Experimental results

HoGe2Ir (Immm, by neutron diffraction) | measured | magnetic order antiferromagnetic